1. Y2Pt2Al (C2/c): DFT-r2SCAN bare Drude plasma energy 3.15 eV, unscreened plasma energy (minimum over polarisation directions) 2.49 eV, lowest-energy plasmon 12.94 eV, localised surface plasmon Q factor (−ε_1/ε_2) for 633 nm light 0.34, total solar absorptance of an opaque surface 41 %, luminous transmittance of a 10 nm thick film 33 %
2. Ta2NbRh9 (P-3m1): DFT-HSE06 mean density of states in a window of roughly ±0.4 eV centred on E_F 0.372 states/eV per atom, G_Hill 174.9 GPa, polycrystalline Young's modulus (Hill) 438.1 GPa, C11 552.5 GPa, C12 180.5 GPa, C13 153.2 GPa
3. wolframite WNiO4: DFT-HSE06 calculated smallest direct band-gap energy E_g,dir 4.02 eV, calculated SOC-corrected band gap 3.89 eV [measured: optical gap = 3.0 eV (from a Tauc plot that assumes an indirect gap, at room temperature, by optical absorption, on a platelet of compacted powder); WNiO4 (P2/c): smallest direct gap = 3.0 eV (nanostructure, UV-Vis-NIR absorbance)]
4. CoY2Ge2 (#12): DFT-r2SCAN C46 3.1 GPa
5. ZnHg2MgTe4 (#160): HISS C13 28.26 GPa, C33 77.75 GPa, C44 15.20 GPa, Poisson's ratio from the Hill-averaged bulk and shear moduli 0.325, longitudinal sound velocity v_l (polycrystalline) 3.277 km/s, S-wave velocity of the polycrystalline material 1.669 km/s
6. Fe2P2O7 (#2): PBEsol+U (remark: without LO-TO splitting) highest phonon wavenumber at q = 0 (without LO–TO splitting) 1083 cm⁻¹
7. Ag8SnSe6 (Pmn21): optB86b-vdW (remark: it relaxed far from the starting structure) calculated band-gap energy 0.00 eV [measured: band gap = 0.8 eV (powder, optical absorption)]
8. HoNi3B2 (P6/mmm): MACE-MPA-0 (machine-learned potential) (remark: not the ground state) lowest zone-center optical phonon frequency (negative if imaginary) 122.5 cm⁻¹
9. IrNiCa2N2 (#136): DFT-r2SCAN formation energy per atom -0.78 eV/atom
10. Au5AgSb6 (#12): DFT-r2SCAN CIELAB lightness 89, color coordinate a* 4, colour coordinate b* -2, C* (CIELAB color) 4
11. PtCoTeO6 (#102): r2SCAN+U bulk modulus 211 GPa
12. Mg2IrAg (Fm-3m): DFT-r2SCAN (remark: metallic, and in good metals electrons carry most of the heat) B/G 3.43, speed of longitudinal sound waves 4.12 km/s, S-wave velocity V_S 1.89 km/s, average speed of sound 2.13 km/s, Debye temperature 251 K, κ_min 0.69 W/m·K
13. Cu4Gd3Ge4 (#71): DFT-r2SCAN largest sphere-integrated spin magnetic moment 7.09 μB
14. orthorhombic perovskite AlScO3, Cr substitutional on Sc (CrSc): r2SCAN with HSE06 band edges E(2+/3+) - E_VBM 0.54 eV, E_CBM - E(2+/3+) 6.03 eV, E(+/2+) - E_VBM 0.80 eV, E_CBM - E(+/2+) 5.77 eV, E(0/+) - E_VBM 1.60 eV, E_CBM - E(0/+) 4.98 eV
15. Al2Ba4NaB8O18Cl3 (#102): DFT-r2SCAN formation energy per atom -2.92 eV/atom
16. Cm3Si2S8Br (#15): DFT-r2SCAN E_hull 0.0 meV/atom, crystal binding energy relative to isolated atoms 4.89 eV/atom, volumetric mass density 5.85 g/cm³, net magnetisation 7 μB per formula unit, formation energy E_f calculated with spin–orbit coupling (SOC) -1.613 eV/atom